{"compound": "rock-salt burnt lime", "system": "P = 4 GPa", "expt.": "CaO (Fm-3m) at ambient pressure: highest zone-centre phonon 311 cm⁻¹", "method": "DFT (PBEsol)", "remark": "without LO-TO splitting", "top zone-centre optical mode [cm⁻¹]": 298}
{"compound": "Bi2InLiTe4", "space_group": "R-3m, no. 166", "method": "r2SCAN+rVV10", "remark": "without LO-TO splitting", "top zone-centre optical mode [cm⁻¹]": 204}
{"compound": "Co2RhTa", "space_group": "P4/mmm, no. 123", "method": "SevenNet-l3i5 (machine-learned potential)", "remark": "without LO-TO splitting", "top zone-centre optical mode [cm⁻¹]": 227}
{"compound": "NTiW", "space_group": "P3m1, no. 156", "method": "PET-OMat-S (machine-learned potential)", "remark": "without LO-TO splitting", "top zone-centre optical mode [cm⁻¹]": 563}
{"compound": "O3-NaO2Rh", "system": "(0001)-plane biaxial strain: -1.5%", "method": "DFT (PBEsol)", "remark": "without LO-TO splitting", "top zone-centre optical mode [cm⁻¹]": 528}
{"compound": "antifluorite Mg2Sn", "space_group": "Fm-3m", "system": "at 1 GPa", "expt.": "Mg2Sn (antifluorite, Fm-3m) at ambient pressure: highest zone-centre phonon 221 cm⁻¹ (ceramic, 300 K, Raman spectroscopy)", "method": "revPBE", "remark": "without LO-TO splitting", "top zone-centre optical mode [cm⁻¹]": 227}
{"compound": "rock-salt ScS", "space_group": "Fm-3m", "method": "DFT (r2SCAN)", "remark": "without LO-TO splitting", "top zone-centre optical mode [cm⁻¹]": 317}
{"compound": "GaBAsSb", "space_group": "R3m", "system": "+2.4% biaxial strain in the (0001) plane", "method": "MACE-MPA-0 (machine-learned potential)", "remark": "without LO-TO splitting", "top zone-centre optical mode [cm⁻¹]": 393}
{"compound": "cubic dimagnesium germanide", "system": "P = 3 GPa", "method": "DFT (PBE)", "remark": "without LO-TO splitting", "top zone-centre optical mode [cm⁻¹]": 268}
{"compound": "AlCu2InO4", "space_group": "P-3m1, no. 164", "method": "DFT (PBE)", "remark": "without LO-TO splitting", "top zone-centre optical mode [cm⁻¹]": 718}
{"compound": "rhombohedral caesium lead fluoride", "method": "DFT (r2SCAN)", "remark": "without LO-TO splitting", "top zone-centre optical mode [cm⁻¹]": 411}
{"compound": "Lu2W3O12", "space_group": "Pbcn", "method": "DFT (r2SCAN)", "remark": "without LO-TO splitting", "top zone-centre optical mode [cm⁻¹]": 1022}